Simulation summary

In the lab, Cu3SbS4 (I-42m) shows a thermal conductivity of 2.7 W/(m K) (300 K) and a thermal conductivity of 3.96 W/(m K) (polycrystal, 300 K). Within PET-OMAD-S (machine-learned potential), famatinite Cu3SbS4 is found to have a mean phonon thermal conductivity κph at a temperature of 300 K of 6.118 W m⁻¹ K⁻¹, an in-plane (⊥ c) lattice thermal conductivity at 300 K of 6.240 W m⁻¹ K⁻¹, a lattice thermal conductivity κL along c at 300 K of 5.875 W m⁻¹ K⁻¹ and a Tr(κL)/3 at 300 K with zero isotopic mass variance of 6.167 W m⁻¹ K⁻¹.

Within PET-OMAD-S+D3(BJ) (machine-learned potential), tristrontium aluminate (Sr3Al2O6) (I4/mmm) (biaxially strained by +0.8% in the (001) plane) is found to have a mean phonon thermal conductivity κph at a temperature of 300 K of 8.379 W m⁻¹ K⁻¹, an in-plane (⊥ c) lattice thermal conductivity at 300 K of 9.539 W m⁻¹ K⁻¹, a lattice thermal conductivity κL along c at 300 K of 6.060 W m⁻¹ K⁻¹ and a Tr(κL)/3 at 300 K with zero isotopic mass variance of 8.405 W m⁻¹ K⁻¹.

Al1 Ga1 In2 O6 (P-6m2) (biaxially strained by +1.6% in the (0001) plane) was studied in PET-OMAD-S (machine-learned potential), where its mean phonon thermal conductivity κph at a temperature of 300 K equals 14.86 W m⁻¹ K⁻¹, its in-plane (⊥ c) lattice thermal conductivity at 300 K equals 15.46 W m⁻¹ K⁻¹, its lattice thermal conductivity κL along c at 300 K equals 13.66 W m⁻¹ K⁻¹ and its Tr(κL)/3 at 300 K with zero isotopic mass variance equals 14.90 W m⁻¹ K⁻¹.